Compound  Symmetry  Case  expt.  Theory  Calculated electronic band gap [eV]
Nb3I7Cl  P3m1  -  -  HSE06  0.99
Ti5Mn4  P-3m1  -  -  r2SCAN  0.00
ScInN2  R3m  uniaxial strain ∥ [0001]: -0.75%  -  evGW@r2SCAN  2.33
wurtzite ZnTe  P63mc  -  ZnTe (P63mc): band gap 2.3 eV (nanostructure, micro-photoluminescence of single nanowires at room temperature)  an optimally tuned hybrid with spin-orbit coupling  2.52
Cs2TcCl5F  I4mm  -  -  HSE06  3.41
Ba2AuBi  P4/mmm  -  -  HSE06  0.00
Rb2Mg3Cl8  C2/m  -  -  r2SCAN+rVV10  5.47
CaNiSn  P4/nmm  -  -  LDA  0.00
Al2NP  Pmc21  -3% biaxial (010) strain at constant perpendicular cell length  -  HSE06  1.32
HfGe  P21/m  -  HfGe (Pnma): band gap 0 eV (metallic, no gap)  LDA  0.00
Te2SeSO8  Cm  uniaxial strain ∥ [010]: +0.5%  -  HSE06  4.08
CdICl  P21/m  -  -  r2SCAN+rVV10  2.92